Computed values

At the r2SCAN+rVV10 and r2SCAN level, Sr$_{3}$AsN in Pnma, No. 62 shows a mean longitudinal optical phonon energy of 34 meV.

According to DFT-r2SCAN, NbFe$_{4}$Sn in F$\bar{4}$3m, No. 216 has a number of 5p electrons per tin atom in filled states of 3.2 and a mean energy of the filled tin 5p states measured from the Fermi level of -3.90 eV.

According to DFT-r2SCAN, the MnPd$_{7}$(010) surface in Cmmm, No. 65 (2 Pd termination above 2 Pd and 2 Pd) has a vacuum work function of 4.74 eV.

At the DFT-r2SCAN level, Sr$_{2}$Ag$_{2}$In in P4/mbm, No. 127 shows an interband ε$_{2}$ at 3 eV of 6.0 and an interband ε$_{2}$ at 5 eV of 2.6.

According to r2SCAN+U, MnVSbO$_{6}$ in P2$_{1}$/c, No. 14 has a volume of 11.1 Å3/atom. As measured, MnVSbO6 (Pbcn) has a volume of 11.01 Å³/atom (diffraction).

According to DFT-r2SCAN, K$_{2}$NaYF$_{6}$ in Fm$\bar{3}$m, No. 225 has a nearest-neighbour Y–F distance of 2.15 Å, a nearest-neighbour Na–F distance of 2.21 Å and a nearest-neighbour K–F distance of 3.09 Å.

According to DFT-HSE06, K$_{2}$NiCl$_{5}$ in I4mm, No. 107 has a maximum absolute local magnetic moment on Ni (atomic-sphere integration) of 1.03 μ_B.

At the r2SCAN+rVV10 level, SrCaN in R3m shows an abs. cross section per particle volume (small sphere in water, 400–700 nm) of 11 μm²/μm³ and an abs. cross section per particle volume (small sphere in water, 700–1350 nm) of 16 μm²/μm³.

At the r2SCAN+rVV10 level, La$_{8}$As$_{4}$PSe$_{3}$ in R$\bar{3}$m, No. 166 shows a nearest-neighbour La–As distance of 3.03 Å, a nearest-neighbour La–P distance of 3.03 Å and a nearest-neighbour La–Se distance of 3.09 Å.

At the HISS level, CsCl-type NdHg (remark: doubtful: the run may have ended in a false, metastable or unconverged electronic or spin state) shows a DOS near E$_{F}$ (about ±0.4 eV) of 1.115 states/eV per atom, a spin polarization near the Fermi level of 44.04 % and a maximum site-projected spin moment of 3.911 μ_B.

According to DFT-r2SCAN, Mn$_{5}$FeAu$_{2}$N$_{2}$ in I4/mmm, No. 139 has a ΔH$_{f}$ of -0.46 eV per atom.

According to DFT-r2SCAN, Sc$_{2}$NiS in Cmcm, No. 63 has a ΔH$_{f}$ of -1.28 eV per atom.

According to PBEsol+U, ZnRhF$_{6}$ in R$\bar{3}$, No. 148 has a highest longitudinal-optic (LO) polar mode frequency of 647 cm-1.

At the DFT-r2SCAN level, brookite (TiO$_{2}$) shows a lowest q = 0 optical phonon frequency ν$_{opt}$ (minus sign if imaginary) of 123.9 cm-1, a ⟨ε$_{∞}$⟩ of 6.361 and a long-wavelength refractive index n$_{∞}$ averaged over polarisation directions of 2.522. In the lab, it shows a refractive index of 2.7 (brookite). In the lab, TiO2 (rutile, P42/mnm) shows an electronic permittivity of 7.33 (low temperature).

According to r2SCAN+rVV10, ordered In$_{0.5}$Al$_{0.5}$P in Pmc2$_{1}$, No. 26 has a mass per unit volume of 3.71 g/cm3, an energy above the convex hull of competing phases of 11 meV atom⁻¹ and an energy of cohesion of 3.90 eV per atom.

According to r2SCAN+rVV10, Pb$_{3}$In$_{2}$Cl$_{8}$ in C2/m, No. 12 has a m$_{e}$* at 24° from [101] of 0.53 mₑ, a m$_{e}$* at 12° from [10$\bar{1}$] of 0.55 mₑ and a b-axis electron effective mass of 0.61 mₑ.

According to DFT-r2SCAN, SrMg$_{4}$Ga in Cmcm, No. 63 has a maximum ρλ over the transport axes of 24.5 ×10⁻¹⁶ Ω m².

According to DFT-r2SCAN, Ca$_{2}$GaAlO$_{5}$ in Ima2, No. 46 has a ratio of bulk to shear moduli (K/G) of 1.93, a longitudinal sound velocity v$_{L}$ of 7.85 km/s, a v$_{t}$ of 4.34 km/s, an average elastic wave velocity v$_{m}$ of 4.84 km/s, a Debye temperature (Θ$_{D}$) of 638 K and a minimum lattice thermal conductivity of 1.8 W/(m·K).

According to r2SCAN+rVV10, Fm$\bar{3}$m Ca(100) grown on Cmcm InVO$_{4}$(011) (remark: this method failed a lab check: work of separation) has an ideal work of separation of 2.67 J m-2.

At the r2SCAN+rVV10 level, YPtBi in F-43m shows a modulus of rigidity of 48 GPa and a tensile modulus of 124 GPa.

At the DFT-PBEsol level, Li2O in Fm-3m (+1% uniaxial strain along [001]) shows a volume of 8.1 Å3/atom. In experiments on unstrained Li2O (Fm-3m), the volume is 8.19 Å³/atom (diffraction).

According to r2SCAN+rVV10, La7SbP5 in Cmcm has a mean net atomic charge of La from Bader analysis of 1.54 e, a mean net atomic charge of Sb from Bader analysis of -1.75 e and a mean net atomic charge of P from Bader analysis of -1.80 e.

According to DFT-HSE06, marcasite-type RuAs$_{2}$ in Pnnm, No. 58 has a calculated VBM–CBM gap of 0.96 eV. Measurements on it find a band gap of 0.8 eV (powder, 300 K, optical reflectance).

At the DFT-PBEsol level, ordered NbAs$_{0.25}$P$_{0.75}$ in C2, No. 5 (-1.5% biaxial strain in the (001) plane) shows a lowest q = 0 optical phonon frequency ν$_{opt}$ (minus sign if imaginary) of 146.8 cm-1.